{"compound": "RbAuH2", "space_group": "P63/mmc", "method": "HSE06 hybrid DFT", "calculated minimum direct energy gap [eV]": 4.14}
{"compound": "LaY", "space_group": "R3m", "system": "(11-20) surface, 5.5 Å film", "method": "PET-OMAD-S (machine-learned potential)", "surface energy per unit area [J/m^2]": 0.80}
{"compound": "MgWO4", "space_group": "Imm2", "method": "DFT (PBE)", "net magnetization [μB per atom]": 0.00}
{"compound": "LaCuZnAs2", "space_group": "Cm", "method": "r2SCAN+rVV10", "incompressibility [GPa]": 82}
{"compound": "hexagonal ZnS", "system": "biaxially strained by -1% in the (0001) plane", "method": "r2SCAN meta-GGA", "calculated direct band gap [eV]": 2.808, "experiment": "unstrained ZnS (2H, P63mc): band gap = 3.91 eV (2 K, gap at Gamma)"}
{"compound": "delafossite CuGaO2", "space_group": "R-3m", "method": "DFT (PBEsol)", "lowest zone-centre optic mode frequency (negative when imaginary) [1/cm]": 130.6, "average κ_L at 300 K [W/m·K]": 28.38, "lattice contribution to the thermal conductivity normal to the c axis at 300 K [W/m·K]": 21.85, "lattice contribution to the c-axis thermal conductivity at 300 K [W/m·K]": 41.42, "mean phonon thermal conductivity κ_ph at 300 K, excluding phonon-isotope scattering [W/m·K]": 28.84}
{"compound": "RbNa3TiS4", "space_group": "R3m", "method": "an optimally tuned hybrid with spin-orbit coupling", "calculated bandgap [eV]": 5.44}
{"compound": "CdSiAs2", "system": "(11-20) film, about 8 Å thick (on the ordered crystal's own axes), with P for the outermost As", "method": "PW91", "calculated bandgap [eV]": 0.39}
{"compound": "YMgGeH", "space_group": "P-6m2", "method": "r2SCAN meta-GGA", "net magnetization [μB per atom]": 0.00}
{"compound": "cubic ZrC", "system": "external pressure of 6 GPa", "method": "DFT (PBE)", "cell volume per atom [Å³ per atom]": 12.7, "experiment": "ZrC (Fm-3m) at ambient pressure: volume = 12.98 Å³/atom (298 K, diffraction)"}
{"compound": "SrZnF4", "space_group": "I41/a", "method": "r2SCAN+rVV10", "ρ_calc [g/cc]": 4.49, "decomposition energy ΔE_d (compound minus competing phases) [meV/atom]": 22, "cohesive energy per atom [eV/atom]": 4.63}
{"compound": "zinc-blende SiGe", "system": "biaxially strained by +1% in the (001) plane", "method": "HSE06 hybrid DFT", "calculated bandgap [eV]": 0.95, "experiment": "Si0.5Ge0.5 (alloy, amorphous): optical gap = 1.45 eV (film, hydrogenated a-Si,Ge:H, about 50 at.% Ge, glow discharge, Tauc plot)"}